DFT results

C30H36B2O4 [P-1] by r²SCAN+rVV10 -> mean electron mass 13.00 electron masses
La6Al2SiS14 [P3] by r²SCAN with spin–orbit coupling -> valence split off energy 0.14 eV, valence spin splitting 0.00 meV, conduction spin splitting 4 meV
AuSn [P21/m] by AM05 (remark: doubtful: it includes the strain energy of another functional's geometry) -> energy of formation -0.2 eV per atom [measured: AuSn (P63/mmc): formation enthalpy = -30.5 kJ/mol (at 273 K, by metal solution calorimetry)]
As1 Cs1 P2 Rb1 [Fmmm] by r²SCAN+rVV10 -> hole mass (along b) 0.51 m_e, hole mass (along a) 1.4 m_e, hole mass (along c) 1.5 m_e
A15 Mo3Sn, +0.8% (110) biaxial strain by r2SCAN meta-GGA -> lowest optical phonon at the zone centre (negative if imaginary) 101.2 cm⁻¹
Ti-V-Ir compound Ti2VIr [Ama2] by r2SCAN meta-GGA -> log moment slope with log volume 6.02, hydrostatic bulk modulus 188 GPa
Ti-Ru-Al compound Ti3Ru4Al [Pmmm] by r2SCAN meta-GGA -> resistivity times mean free path along worst axis 25.1 ×10⁻¹⁶ Ω m²
K2 S1 Sb2 Se3 [P1] by r²SCAN+rVV10 shifted to the HSE06 gap -> refractive index at 589 nm (at 26° from b) 2.53, refractive index at 589 nm (at 32° from a) 2.93, refractive index at 589 nm (at 9° from c) 3.49
MgIn2HfO6 (magnesium indium hafnium oxide) [R-3] by HSE06 hybrid DFT -> volume 12 Å³ per atom
BaAgSn3 [I4mm] by HISS -> density of states within about 0.2 eV of the Fermi level 0.216 states/eV per atom
Ca2MnPt4Si3 (calcium manganese platinum silicide) [P-4m2] by r2SCAN meta-GGA -> energy of formation -1.0 eV per atom
N2 Te1 Zr2 [Immm] by r²SCAN shifted to the HSE06 gap -> theoretical onset above band gap 0.81 eV, onset of direct absorption at 10 per μm 2.90 eV, direct absorption at 589 nm 1.1 per μm, efficiency of an ideal solar cell 0.5 μm thick by direct absorption 16.7 %
SrZrV2O8 (strontium zirconium vanadium oxide) [P-3m1] by HSE06 hybrid DFT -> theoretical smallest direct gap 4.651 eV
Al4 N3 Sb1 [Pm] by r2SCAN meta-GGA -> density of states within about 0.2 eV of the Fermi level 0.180 states/eV per atom
GaZrBr7 (gallium zirconium bromide) [Pc] by r²SCAN+rVV10 -> mean Bader charge (Ga) 1.40 e, mean Bader charge (Zr) 2.20 e, mean Bader charge (Br) -0.51 e
ScHfB4 (scandium hafnium boride) [Immm] by r²SCAN+SOC -> volume 10 Å³ per atom
ZnMn3O7 (zinc manganese oxide) [R-3] by r²SCAN+U -> rms displacement along one axis at 0 K (Zn) 0.041 Å, rms displacement along one axis at 0 K (Mn) 0.035 Å, rms displacement along one axis at 0 K (O) 0.051 Å
K2MnF4 [Fmmm] by DFT (PBEsol) -> mean electron mass 0.54 electron masses
MoRhPt4 [C2/m] by r2SCAN meta-GGA -> colour CIELAB (L*) 87, colour CIELAB (a*) -1, colour CIELAB (b*) 1, colour CIELAB (C*) 1
RbSc5Te8 (rubidium scandium telluride) [C2/m], CB electrons by HSE06 with spin–orbit coupling -> Seebeck coefficient at 300 K (doping 1e+18 per cm³) -537 μV/K, Seebeck coefficient at 300 K (doping 1e+19 per cm³) -342 μV/K, Seebeck coefficient at 300 K (doping 1e+20 per cm³) -164 μV/K, Seebeck coefficient at 300 K (doping 1e+21 per cm³) -42 μV/K
CoSnSb [F-43m] by r2SCAN meta-GGA -> states at the Fermi level per eV per atom of its element (Co 3d) 0.85, states at the Fermi level per eV per atom of its element (Sn 5s) 0.14, states at the Fermi level per eV per atom of its element (Sn 5p) 0.16, states at the Fermi level per eV per atom of its element (Sb 5s) 0.095, states at the Fermi level per eV per atom of its element (Sb 5p) 0.21
TlHg2Br5 [Cmcm] by r²SCAN+rVV10 -> energy above hull 34 meV/atom, cohesive energy 2.03 eV/atom, density 6.57 g/cm³, formation energy with spin-orbit coupling -0.595 eV/atom
Mg-Pt compound Mg5Pt [Cmcm] by r2SCAN meta-GGA -> interband ε2 (3 eV) 4.4, interband ε2 (5 eV) 1.9
CaLaAsTe [R3m], at 600 K by r²SCAN+rVV10 -> lattice thermal conductivity 2.6 W/(m K), isotopically pure lattice thermal conductivity 2.6 W/(m K), lattice thermal conductivity in 100 nm grains 2.1 W/(m K), lattice thermal diffusivity 2.0 mm²/s, isochoric heat capacity 1.33 MJ/(m³ K), heat capacity weighted anharmonic linewidth percent of frequency 2.1
Sc7Ga3N2 [Cmmm] by r2SCAN meta-GGA -> energy of formation -1.1 eV per atom
YPd3S4 (yttrium palladium sulfide) [Pm-3n] by r2SCAN meta-GGA -> mean phonon frequency (Y) 95 cm-1, mean phonon frequency (Pd) 135 cm-1, mean phonon frequency (S) 268 cm-1
Ca2Pd4SnGe3 (calcium palladium tin germanide) [P-4m2] by r2SCAN meta-GGA -> states at Fermi level with spin-orbit coupling 0.42 per eV per atom
Si1 Te2 Y3 [Immm] by r²SCAN+rVV10 -> shear modulus 42.4 GPa, Young's modulus 105 GPa, Poisson ratio 0.24, density 5.48 g/cm³, hydrostatic bulk modulus 67.1 GPa, universal anisotropy index 0.91
CaFI on In2Se3-oct by r²SCAN+rVV10 -> binding energy 10.4 meV/Å²
Hf3TaN2 [Cmcm] by r2SCAN meta-GGA -> field gradient Vzz (Ta) 21.1 ×10²¹ V/m², field gradient's asymmetry (Ta) 0.55, quadrupole coupling size (Ta) 1619 MHz, highest NQR line (Ta) 336 MHz
Fe-Ag-Zn compound FeAgZn2 [P4/mmm] by r2SCAN meta-GGA -> field gradient Vzz (Fe) 3.92 ×10²¹ V/m², field gradient's asymmetry (Fe) 0.00, field gradient Vzz (Ag) 4.12 ×10²¹ V/m², field gradient's asymmetry (Ag) 0.00, field gradient Vzz (Zn) -1.16 ×10²¹ V/m², field gradient's asymmetry (Zn) 0.00
C14H9BrN2 [P2_1] by r²SCAN+rVV10 shifted to the HSE06 gap -> refractive index at 589 nm (at 32° from c) 2.01, refractive index at 589 nm (at 48° from a) 2.13, refractive index at 589 nm (along b) 2.18